Reported measurements

Experiments find that HfCo2 (Fd-3m, Z = 8, diffraction) has a volume of the conventional unit cell of 328.2 Å³.
Experiment gives DyBi2ClO4 (P4/mmm, 8 atoms per cell, diffraction) a volume of the conventional unit cell of 132.2 Å³.
Experiment gives LiZnNbO4 (spinel, P4122, Z = 4) a volume of the conventional unit cell of 310.8 Å³.
Experiment gives LiAg (Pm-3m, 2 atoms per cell, diffraction) a volume of the conventional unit cell of 31.79 Å³.
Experiments find that ZrNiSn (half-Heusler, F-43m, Z = 4, single crystal, 300 K, X-ray diffraction) has a volume of the conventional unit cell of 227.3 Å³.
Experiment gives ScPd2Sn (Fm-3m, 16 atoms per cell, polycrystal, powder X-ray diffraction) a volume of the conventional unit cell of 274.9 Å³.
Experiment gives LaHg (A2, possibly ordered as B2, Pm-3m, 2 atoms per cell) a volume of the conventional unit cell of 56.62 Å³.
Experiment gives Ti2Cd (MoSi2 type, I4/mmm, Z = 2) a volume of the conventional unit cell of 110.2 Å³.
Experiment gives HfSiO4 (zircon, I41/amd, 24 atoms per cell) a volume of the conventional unit cell of 257.6 Å³.
Experiments find that C5H12PN2F5 (Cc, 100 atoms per cell, 173 K, diffraction) has a volume of the conventional unit cell of 903.5 Å³.
Experiments find that U (γ, bcc, Im-3m, 2 atoms per cell, 1123 K, X-ray diffraction) has a volume of the conventional unit cell of 44.29 Å³.
Experiment gives Gd (α (hcp, A3), P63/mmc, 2 atoms per cell, 293 K) a volume of the conventional unit cell of 66.07 Å³.
Experiments find that UBi2 (Cu2Sb type, P4/nmm, 6 atoms per cell) has a volume of the conventional unit cell of 177.1 Å³.
Experiment gives NaMgF3 (Pnma, Z = 4, 4 K, diffraction) a volume of the conventional unit cell of 223 Å³.
Experiments find that FeSi2 (ferdisilicite, tetragonal, P4/mmm, 3 atoms per cell) has a volume of the conventional unit cell of 36.76 Å³.
Experiments find that ScB4Ir3 (P63/m, Z = 2, diffraction) has a volume of the conventional unit cell of 171.1 Å³.
Experiment gives NdTe (NaCl type, Fm-3m, Z = 4) a volume of the conventional unit cell of 244 Å³.
Experiments find that KTaO3 (perovskite, Pm-3m, 5 atoms per cell) has a volume of the conventional unit cell of 63.32 Å³.
Experiment gives CuH6C6Br2N4Cl2 (P21/c, Z = 2, 295 K, diffraction) a volume of the conventional unit cell of 577.6 Å³.
Experiment gives Y (P63/mmc, 2 atoms per cell) a volume of the conventional unit cell of 66.02 Å³.
Experiments find that PrNi2 (C15 Laves (MgCu2 type), Fd-3m, 24 atoms per cell) has a volume of the conventional unit cell of 387.4 Å³.
Experiment gives Cu2HgSiTe4 (tetragonal, I-42m, Z = 2) a volume of the conventional unit cell of 439.1 Å³.
Experiment gives Ru (P63/mmc, 2 atoms per cell, polycrystal, X-ray diffraction) a volume of the conventional unit cell of 27.15 Å³.
Experiment gives NiS2 (pyrite type, Pa-3, Z = 4, stoichiometric synthetic sample, X-ray powder diffraction) a volume of the conventional unit cell of 183 Å³.